{"compound": "2H-ZnS", "system": "(11-20)-plane biaxial strain: -2%", "method": "Stillinger-Weber (force field)", "mean atomic volume [Å³ per atom]": 19.4, "experiment": "unstrained ZnS (P63mc): volume = 19.81 Å³/atom (diffraction)"}
{"compound": "TiWC2 (titanium tungsten carbide)", "space_group": "P63/mmc, No. 194", "method": "r2SCAN", "mean atomic volume [Å³ per atom]": 10.1}
{"compound": "InAl2N3 (indium aluminum nitride)", "space_group": "I-4m2, No. 119", "method": "PET-OMAD-S (machine-learned potential)", "mean atomic volume [Å³ per atom]": 12.0}
{"compound": "AuZnAs (gold zinc arsenide)", "space_group": "F-43m, No. 216", "method": "AM05", "mean atomic volume [Å³ per atom]": 19.0}
{"compound": "Sc2IrPt2Ge2 (scandium iridium platinum germanide)", "space_group": "Pbam, No. 55", "system": "spin-unpolarized", "method": "r2SCAN", "mean atomic volume [Å³ per atom]": 16.6}
{"compound": "Li3Au2Tl intermetallic", "space_group": "P4/mmm, No. 123", "method": "r2SCAN", "mean atomic volume [Å³ per atom]": 16.6}
{"compound": "Y2Fe2CuNi6Pt", "space_group": "P-6m2, No. 187", "system": "superlattice period 2 + 2", "method": "PBEsol", "mean atomic volume [Å³ per atom]": 13.9}
{"compound": "PtSnSb2 (platinum tin antimonide)", "space_group": "Immm, No. 71", "method": "PBE", "mean atomic volume [Å³ per atom]": 27.0}
{"compound": "KCd(CO3)F", "space_group": "P-6c2, No. 188", "method": "r2SCAN", "mean atomic volume [Å³ per atom]": 14.5, "experiment": "volume = 14.43 Å³/atom (293 K, diffraction)"}
{"compound": "(C2H4O2)2(Cl2)", "space_group": "P-1", "method": "r²SCAN+D4", "mean atomic volume [Å³ per atom]": 11.4}
{"compound": "NiU3O10", "space_group": "P-1", "method": "r²SCAN+U", "mean atomic volume [Å³ per atom]": 14.4}
{"compound": "CuMn2Ti2O6(OH)4", "space_group": "P21/c, No. 14", "method": "PBE0", "mean atomic volume [Å³ per atom]": 9.0}